hcp Sc (space group P63/mmc) (-3% uniaxial strain along [0001]) was studied in PET-OMAD-S (machine-learned potential) (remark: without LO-TO splitting), where its highest-frequency Γ mode without LO–TO splitting equals 229 cm^-1. In experiments on unstrained Sc (P63/mmc), the highest zone-centre phonon is 230.5 cm⁻¹ (inelastic neutron scattering).
Within PBE+U, FeCr2O7 (space group C2) is found to have a crystal density of 3.11 g/cm3.
manganese titanium oxide (MnTi$_2$O$_4$) (space group Fd$\bar{3}$m) (+1% uniaxial strain along [110]) was studied in TPSS, where its N(E) within ~0.4 eV of E$_F$ equals 0.499 states/eV per atom, its electron spin polarization in an energy window around E$_F$ equals -48.99 % and its maximum spin magnetic moment on a single atom equals 4.173 Bohr magnetons.
Within r2SCAN, HfH (hafnium monohydride) (space group P4$_2$/mmc) is found to have a min. optical phonon freq. of 115 cm^-1, a highest zone-centre vibrational wavenumber excluding the longitudinal-optical (LO) shift of 1373 cm^-1 and a vibrational frequency of H with all other atoms fixed of 1293 cm^-1.